Calculated properties

crystal	space group	case	functional	cell volume per atom [Å³/atom]	observed
Sr3In2Ga3	Cmcm	-	DFT-r2SCAN	28	-
Ir3Te4	R-3m	-	rev-vdW-DF2	23	-
barium thioaluminate (BaAl2S4)	I422	-	DFT-r2SCAN	26	-
InAl5P6	C222	(001)-plane biaxial strain: -0.75%	DFT-r2SCAN	21	-
Mg2AlSi2	Immm	-1.6% [010] uniaxial strain	r2SCAN+D3(BJ)	17	-
D019 titanium trialuminide	-	-	DFT-r2SCAN	16	-
chalcopyrite silver indium selenide	-	+2.4% [001] uniaxial strain	SevenNet-l3i5 (machine-learned potential)	29	unstrained AgInSe2 (I-42d): volume 27.27 Å³/atom (diffraction)
Y4Al5Si6	Cmc2_1	-	DFT-r2SCAN	20	-